First-principles data

r2SCAN with HSE06 band edges gives O vacancy in La2As4O9 (space group P-1) (site 2i at 0.15 0.6 0.64) (remark: further charges may be stable) a zero-phonon energy for electron capture at a centre of charge +2 of 2.47 eV and a classical ΔE_b for nonradiative electron capture at charge +2 of 0.06 eV.
r2SCAN predicts that PtAgSn6 (space group R-3) has a ρ of 8.363 g/cm3, a mean nearest-neighbour (NN) spacing of 2.695 Å, a lattice parameter along the a axis of 6.622 Å, a lattice parameter c of 15.92 Å and an average Pt-site bond length (6 nearest neighbors) of 2.673 Å.
PBE0 gives GdPd3 (space group Pm-3m, No. 221) a magnetic moment per atom of 1.8 μB per atom. Experiment gives it a saturation moment per atom of 1.75 μB (cubic AuCu3 type, 1.8 K, isothermal magnetisation).
r2SCAN+U shifted to the HSE06 gap gives Ce2W3O12 (space group C2/c, No. 15) a threshold energy for direct absorption of 1 per micrometer of 3.22 eV, a calculated optical absorption onset relative to E_g of 0.15 eV, a threshold energy for direct absorption of 10 per micrometer of 6.12 eV, a coefficient of direct absorption for 589 nm light of 0.00 per μm and a limiting efficiency of a 0.5-micrometre-thick solar cell based on the direct absorption spectrum of 2.2 %.
r2SCAN gives Zr2Pt2InSb (space group I-42d, No. 122) a Zr RMS displacement per axis at 0 K of 0.034 Å, a Pt RMS displacement per axis at 0 K of 0.029 Å, an In RMS displacement per axis at 0 K of 0.034 Å and a Sb RMS displacement per axis at 0 K of 0.033 Å.
r2SCAN predicts that TaNb6 (space group I4/mmm, No. 139) has a lightness (L*) of 77, an a* coordinate in CIELAB color space of 2, a CIE b* of -3 and a C* of 4.
r2SCAN predicts that Sc6PdC4 (space group Cmcm, No. 63) has an electric field gradient (EFG) V_zz at palladium nuclei of 5.65 ×10²¹ V/m², an electric field gradient asymmetry η at the palladium nucleus of 0.21, a Pd quadrupolar coupling constant C_Q (absolute value) of 90.2 MHz and a highest pure quadrupole resonance frequency of palladium of 26.8 MHz.
HSE06+SOC predicts that holes in ZrGeO4 (space group I41/amd) has a peak thermoelectric power factor per relaxation time at 300 K of 28 ×10¹⁰ W/(m K² s), a peak thermoelectric power factor per relaxation time at 600 K of 54 ×10¹⁰ W/(m K² s) and a peak thermoelectric power factor per relaxation time at 900 K of 65 ×10¹⁰ W/(m K² s).
HSE06 gives CsZnGaSb2 (space group I-4m2, No. 119) a calculated electronic band gap of 0.0 eV.
r2SCAN gives Pd5AlSi (space group P4/mmm, No. 123) a reflection dip wavelength λ_dip of 740 nm and a R_min at the reflectivity dip of 56 %.
r2SCAN gives Ac4IrCSeI (space group P3m1, No. 156) a mean atomic volume of 32 Å^3/atom.
r2SCAN predicts that Ti4WBi2 (space group I4/mcm, No. 140) has a bismuth 6p occupation number per atom of 3.8 and a centroid of the occupied Bi 6p PDOS (E_F = 0) of -2.81 eV.
r2SCAN predicts that zirconium titanate (ZrTiO4) (space group P1, No. 1) has an energy above the ground-state hull of 21 meV/atom, a cohesion energy of 7.14 eV atom⁻¹ and a ρ of 5.12 g/cm3. In experiments on ZrTiO4 (orthorhombic, Pbcn), the density is 5.06 g/cm³.
r2SCAN with HSE06 band edges gives a F monovacancy in Rb2NaAl6F21 (space group C2, No. 5) (site 4c at 0.14 0.72 0.12, in the growth that favours it most) (remark: By its imaginary polar vibration the perfect crystal would distort at 0 K, and these numbers are for the undistorted form) a defect formation energy with E_F halfway between the VBM and CBM of -0.67 eV.
r2SCAN+rVV10 gives a neutral Pd monovacancy in orthorhombic palladium disulfide (Pd-rich) a defect formation enthalpy ΔH_f of 1.3 eV.
r2SCAN+rVV10 predicts that the (1-10) surface of AgP15 (space group P-1) (ending in AgP3 over 2 P) has a mean tensile surface stress (τ_11 + τ_22)/2 of -0.3 N/m.